Calculated properties

r2SCAN predicts that VRh₆Sb (No. 123) has a quadrupole coupling size (Sb) of 87.3 MHz and a highest NQR line (Sb) of 26.2 MHz.
r2SCAN gives SrLaAuO₃ (No. 63) a volume of 19.1 Å³/atom.
r2SCAN gives epsilon-silver vanadium oxide (No. 12) a vibrational free energy (50 K) of 68 meV/atom, a vibrational free energy (100 K) of 66 meV/atom, a vibrational free energy (200 K) of 55 meV/atom, a vibrational free energy (298 K) of 37 meV/atom, a vibrational free energy (600 K) of -56 meV/atom and a vibrational free energy (1000 K) of -233 meV/atom.
HSE06 predicts that KBe2(BO3)F2 (R-3c) has a calculated band gap of 8.13 eV. When KBe2(BO3)F2 (R32) is measured, the optical gap is 9.7 eV (7 K, lowest).
r2SCAN predicts that Ca6Au5P (Cmmm) has an interband ε2 (0.5 eV) of 71, an interband ε2 (0.75 eV) of 33, an interband ε2 (1 eV) of 21, an interband ε2 (1.25 eV) of 13, an interband ε2 (1.5 eV) of 16 and an interband ε2 (2 eV) of 9.8.
HSE06 predicts that B20 PtAl (-1.6% equibiaxial strain in (111)) has a density of states within about 0.2 eV of the Fermi level of 0.149 states/eV per atom, an energy relative to the unstrained cell of 7.824 meV/atom and a mean in-plane stress, positive in tension of -5.584 GPa.
r2SCAN predicts that Mg₄PbSi (No. 123) has a nearest neighbours (Mg–Si) of 2.80 Å and a nearest neighbours (Mg–Pb) of 2.90 Å.
r2SCAN gives BaRh₂O₆ (No. 162) (remark: With all its spins parallel, the crystal lies 42 meV per spin above this order in r2SCAN, which is far less than in the model. So its spins don't follow the model, and none of these values can be relied on) a Neel temperature of 214 K, a mean field temperature of 437 K, a Curie Weiss temperature of -451 K, a magnon bandwidth of 346 meV, a fastest magnon speed of 130 km/s and a slowest magnon speed of 2.6 km/s.